Simulation summary

compound & symmetry & case & functional & remark & result & observed \\
\hline
SrSn & Cmcm & - & PBEsol with the coupling to phonons & - & Sommerfeld constant γ 2.63 mJ/(mol K²) & - \\
zinc-blende AlAs & F-43m & +3% uniaxial strain along [001] & GGA-PBEsol & - & min. optical phonon freq. at Γ (imag. as negative) 348.1 cm^-1 & - \\
mercury niobium oxide Hg$_{2}$Nb$_{2}$O$_{7}$ & I4$_{1}$md, tetragonal & - & r2SCAN, of the electrons alone, at long wavelengths & - & n 2.561; optical anisotropy Δn 0.053 & - \\
Li$_{2}$BaPd$_{2}$ intermetallic & I4/mmm, tetragonal & (001) surface & r²SCAN & - & surface energy σ 0.82 J/m² & - \\
copper sulfide CuS & F-43m, cubic & - & r²SCAN & - & ρ 4.61 g cm⁻³; cohesive energy E$_{c}$ 3.70 eV per atom; total DOS at the Fermi energy 0.824 per eV per atom & CuS (P63/mmc): cohesive energy = 670.2 kJ/mol (298.15 K, atomisation enthalpy at 298 K); CuS (covellite, P63/mmc): density = 4.682 g/cm³ (298 K, X-ray density) \\
VSbO$_{4}$ & I4$_{1}$md, tetragonal & - & HSE & - & calculated energy band gap 1.70 eV & - \\
TiSiC$_{2}$ & R3m, rhombohedral & +1.5% isotropic strain within the (0001) plane & GGA-PBE & - & V/N 12.1 A^3/atom & - \\
NiIr$_{3}$ intermetallic & P4/mmm, tetragonal & - & r²SCAN & - & DOS within ~0.2 eV of E$_{F}$ 1.001 states/eV per atom; average band velocity magnitude at E$_{F}$ 4.548 10⁵ m/s; Voigt–Reuss–Hill shear modulus 193.7 GPa; Young's modulus (Voigt–Reuss–Hill average) 486.9 GPa; second-order elastic constant C$_{11}$ 623.6 GPa; second-order elastic constant C$_{12}$ 170.8 GPa & - \\
SiMeCl2(NMe2), 400 °C & - & - & B3LYP-D3(BJ) saddle energies with OrbMol vibrations in transition-state theory and a hole-coating simulation & - & log10 of the exposure required for full coverage of the hole, in Pa·s 3.88 & - \\
Si: the Si(001) surface with 2 N and 2 H added, structure 241f8e & - & - & PBEsol & - & energy referenced to the starting point -2.22 eV & - \\
CsBeCl3 & Pm-3m & - & r2SCAN+rVV10 & - & ρ 3.76 g cm⁻³; cohesive energy E$_{c}$ 3.41 eV per atom & - \\
Li2SiF6 & P42/m & - & r²SCAN & - & ρ 2.60 g cm⁻³; energy relative to the most stable decomposition products 52 meV atom⁻¹; cohesive energy E$_{c}$ 4.79 eV per atom & Li2SiF6 (trigonal, P321): density = 2.914 g/cm³ (X-ray density) \\
lithium thallium fluoride Li$_{3}$TlF$_{6}$ & P-3c1, trigonal & - & r²SCAN & - & ρ 5.10 g cm⁻³; energy relative to the most stable decomposition products 26 meV atom⁻¹; cohesive energy E$_{c}$ 3.91 eV per atom & - \\
hafnium titanium carbide HfTiC$_{2}$ & P4/nmm, tetragonal & - & MACE-MPA-0 (machine-learned potential) & - & Voigt–Reuss–Hill shear modulus 189.8 GPa; Young's modulus (Voigt–Reuss–Hill average) 452.6 GPa; second-order elastic constant C$_{11}$ 496.4 GPa; second-order elastic constant C$_{12}$ 132.8 GPa; second-order elastic constant C$_{13}$ 100.5 GPa; second-order elastic constant C$_{33}$ 545.0 GPa & - \\
δ-TiH$_{2}$ & - & - & GGA-PBEsol & - & min. optical phonon freq. at Γ (imag. as negative) 1164 cm^-1 & - \\
2H-SiC & P6$_{3}$mc, hexagonal & - & LDA & - & formation energy -0.25 eV per atom & SiC (phase not stated): formation enthalpy = -65.3 kJ/mol, or -0.338 eV/atom (298 K, marked uncertain) \\
Ca6FeN5 & P63/mcm & - & r²SCAN & the magnetic order is undecided & highest magnetic moment on any atom 2.16 Bohr magnetons; magnetisation μ$_{0M}$ 0.00 T & - \\
Ru & - & at 6 GPa & GGA-PBEsol & without LO-TO splitting & ω$_{max}$(Γ) 279 cm^-1 & - \\
tin silicide SnSi$_{3}$ & C2/m, monoclinic & (100) surface, 13.2 Å layer with hydrogen surface passivation & GGA-PBEsol & - & surface ionisation energy 4.64 eV & - \\
Mn3Fe3W2O12 & P1 & - & r2SCAN+U & - & net magnetic moment μ 0.55 μB/atom & - \\
Mn$_{2}$SnSeS$_{3}$ & Amm2, orthorhombic & - & a study of an altermagnet's splitting in HSE06 (with r2SCAN's k-mesh correction) & - & HSE06-calculated average altermagnetic (AM) splitting of opposite-spin bands 0.084 eV & - \\
MoAl$_{2}$ intermetallic & P6/mmm, hexagonal & - & r²SCAN & - & formation energy -0.17 eV per atom & - \\
cadmium telluride CdTe & - & [001] axis strained uniaxially by +1.5% & PBEsol+D3(BJ) & - & hole conductivity effective mass (directional harmonic mean) 0.137 m₀ & unstrained CdTe (zincblende, F-43m): hole mass = 0.66 m_e \\
manganese cobalt germanide Mn$_{5}$Co$_{8}$Ge$_{3}$ & Pm-3m, cubic & - & r²SCAN & - & formation energy -0.23 eV per atom & - \\
chalcopyrite LiInTe$_{2}$ & I-42d, tetragonal & - & r²SCAN & - & pressure dependence of the mean index of refraction d⟨n⟩/dP 17.43 10⁻³ per GPa; maximum stress-optic constant C 39.42 per TPa; max. AOFM for longitudinal acoustic waves 26.15 10⁻¹⁵ s³/kg; highest value of the Brillouin figure n⁷p²/(ρv) 483.4 10⁻⁹ m² s/kg & - \\
Au2TcCl6 & P-1 & - & r2SCAN+rVV10 & - & V/N 23.9 A^3/atom & - \\
Cs$_{2}$PdCl$_{4}$F & Amm2, orthorhombic & - & r²SCAN & - & ρ 3.55 g cm⁻³; energy relative to the most stable decomposition products 16 meV atom⁻¹; cohesive energy E$_{c}$ 3.15 eV per atom; total DOS at the Fermi energy 0.06 per eV per atom & - \\
NbSCl & R3m, rhombohedral & - & r2SCAN+rVV10 & - & V/N 19.4 A^3/atom & - \\
Cs$_{3}$BP$_{2}$ & C2/c, monoclinic & - & GGA-PBE & - & V/N 38.0 A^3/atom & volume = 36.78 Å³/atom (diffraction) \\
Na3Ni2SbO6 & Fddd & - & r²SCAN & - & formation energy -1.63 eV per atom & - \\
MgGeP$_{2}$ & P4$_{1}$2$_{1}$2, tetragonal & - & r2SCAN+rVV10 & - & ρ 2.89 g cm⁻³; energy relative to the most stable decomposition products 87 meV atom⁻¹; cohesive energy E$_{c}$ 3.56 eV per atom & MgGeP2 (sphalerite, F-43m): density = 2.92 g/cm³ (298 K, X-ray) \\
tantalum niobium nitride TaNbN$_{2}$ & Pmm2, orthorhombic & - & PET-OMat-S (machine-learned potential) & - & min. optical phonon freq. at Γ (imag. as negative) 198.4 cm^-1 & - \\